First-principles data

Q: What does r²SCAN give for wollastonite-2M (calcium metasilicate) (at 300 K)?
A: The lattice thermal conductivity within one 100 nm grain (a) is 2.9 W/(m K), the lattice thermal conductivity within one 100 nm grain (b) is 4.1 W/(m K) and the lattice thermal conductivity within one 100 nm grain (c) is 2.5 W/(m K).

Task: estimate the r²SCAN result for Ca4CrN4 (space group P-1).
Answer: Neel temperature 47 K, mean field temperature 81 K, Curie Weiss temperature -45 K, magnon bandwidth 27 meV, fastest magnon speed 8.8 km/s and slowest magnon speed 6.1 km/s

Q: What does HSE give for Li2Sr2PBi (space group P-6m2, #187)?
A: The theoretical band gap is 1.41 eV.

Q: What does r2SCAN+rVV10 give for EuMg2Sb2 (space group P-3m1)?
A: The mean on site force constant (Eu) is 61 N/m, the mean on site force constant (Mg) is 70 N/m and the mean on site force constant (Sb) is 98 N/m.

Q: What does r²SCAN give for the Fe-Ir compound FeIr3 (space group I4/mmm, #139)?
A: The sizes of spin moments (with spin-orbit coupling, Fe) is 3.20 μB, the sizes of spin moments (with spin-orbit coupling, Ir) is 0.15 μB and the net spin moment (with spin-orbit coupling) is 3.53 μB per formula unit.

Task: estimate the GGA-PBEsol result for antifluorite potassium oxide.
Answer: shear modulus (Hill average) 14.27 GPa, Young's modulus (Hill average) 37.13 GPa, elastic constant C11 67.38 GPa, elastic constant C12 12.98 GPa and elastic constant C44 8.98 GPa

Task: estimate the r²SCAN result for Sc2GeSb2Te7 (space group P-3m1, #164) (remark: doubtful: it includes the strain energy of another functional's geometry).
Answer: formation energy -0.62 eV per atom

When CdPo (F-43m) is measured, the volume is 37.01 Å³/atom (diffraction).
Task: estimate the HSE06+D3 result for cadmium polonide (space group F-43m, #216).
Answer: volume 36.4 Å³ per atom